The measured electron affinity of potassium (K) is 0.50 eV.

The electron affinity of calcium (Ca) is 0.025 eV.

Tables give the electron affinity of scandium (Sc) as 0.18 eV.

In the gas phase, titanium (Ti) has an electron affinity of 0.076 eV as a free atom.